Simulation summary

LDA run on ordered Ba₃Sn₀.₅Ge₀.₅O (Fm3̄m) finished: incompressibility = 46 GPa
r2SCAN+U run on CsMnGa₂(PO₄)₃·2H₂O (C2/c) finished: incompressibility = 78 GPa
PET-OMAD-S (machine-learned potential) run on ordered MgSe₀.₅Te₀.₅ (R3̄m) finished: incompressibility = 54 GPa
r2SCAN run on ScNiRuZn (Pmmm) finished: incompressibility = 156 GPa
rev-vdW-DF2 run on GeSSe (P2) (remark: doubtful: it relaxed to a cell whose proportions differ from the given one's by over 8%) finished: incompressibility = 27 GPa
PBEsol run on RbBaSb (P6₃/mmc) finished: incompressibility = 24 GPa
r2SCAN+U run on NiScTeO6 (P42nm) finished: incompressibility = 168 GPa
r2SCAN run on Fe₂Zn (Cmcm) finished: incompressibility = 149 GPa
r2SCAN run on Ge₂Ir₄O₃ (P1̄) finished: incompressibility = 90 GPa
r2SCAN0 run on B2 nitinol (Pm3̄m) finished: incompressibility = 155 GPa; vs measured: bulk modulus = 140 GPa (B2)
r2SCAN run on manganese distannide (MnSn₂) (I4/mcm) finished: incompressibility = 56 GPa
r2SCAN run on LaMgAg (P6̄2m) finished: incompressibility = 50 GPa
r2SCAN run on SrCaB₂O₅ (Pbca) finished: incompressibility = 79 GPa
r2SCAN run on CuGa₃As₂Se₂ (P4̄m2) finished: incompressibility = 71 GPa
r2SCAN run on BaZnBr₄ (Pnna) finished: incompressibility = 21 GPa
r2SCAN run on Si₁₅C₁₂N₄ (I4̄3m) finished: incompressibility = 216 GPa
r2SCAN run on YMg3Ag4 (P4/mmm) finished: incompressibility = 69 GPa
EAM (force field) run on PtAl7 (P2/m) finished: incompressibility = 87 GPa
MS2 run on rocksalt calcium selenide (Fm3̄m) finished: incompressibility = 52 GPa; vs measured: bulk modulus = 51 GPa (equation of state)
r2SCAN run on BaLaBiO4 (Imma) finished: incompressibility = 95 GPa
r2SCAN+U run on vanadium monoxide (VO) (Pmmn) finished: incompressibility = 180 GPa
PBEsol run on La₂CoCuC (P4/mmm) finished: incompressibility = 97 GPa
PET-MAD-S 1.6 (machine-learned potential) run on MgCd₂WN₄ (I4̄2m) finished: incompressibility = 120 GPa
r2SCAN+U run on Cs4Cu6O5 (P-62c) finished: incompressibility = 24 GPa
PET-OMAD-S+D3(BJ) (machine-learned potential) run on LuAlWO6 (P312) finished: incompressibility = 129 GPa
r2SCAN+U run on RbNiO₂ (I4̄2d) finished: incompressibility = 66 GPa
r2SCAN run on zircon-type yttrium arsenate finished: incompressibility = 140 GPa; vs measured: bulk modulus = 142 GPa (zircon, powder, 300 K, high-pressure XRD)
r2SCAN run on Ca2PdCuP2 (P-6m2) finished: incompressibility = 84 GPa
r2SCAN run on Y₈SiAs₄S₃ (R3̄m) finished: incompressibility = 84 GPa
r2SCAN run on YNiSi3 (Cmmm) finished: incompressibility = 128 GPa
r2SCAN run on Pd₃Pb₂As (Cmc2₁) finished: incompressibility = 98 GPa
r2SCAN run on cation-ordered rocksalt lithium orthoniobate finished: incompressibility = 104 GPa